| Formula | Space group | Method | Remark | Static k value | lab value |
|---|---|---|---|---|---|
| BaSiCl4F2 | I4/mmm | PBEsol | - | 7 | - |
| La2NbAsO8 | I-4m2, no. 119 | r2SCAN | - | 11 | - |
| RaCaPd2O6 | P3m1, no. 156 | r2SCAN+D3(BJ) | - | 15 | - |
| BiTeS | P1, no. 1 | PBEsol | doubtful | 53 | - |
| cubic spinel zinc gallate | - | r2SCAN | - | 10 | static permittivity 10.5 (microwave Hakki-Coleman resonator) |
| BaSr3Mg2AsP3 | Cm, no. 8 | r2SCAN | - | 15 | - |
| MgHgZnTe3 | Cm, no. 8 | PBEsol | doubtful | 13 | - |
| AlSiP | Cm, no. 8 | PBEsol | doubtful | 12 | - |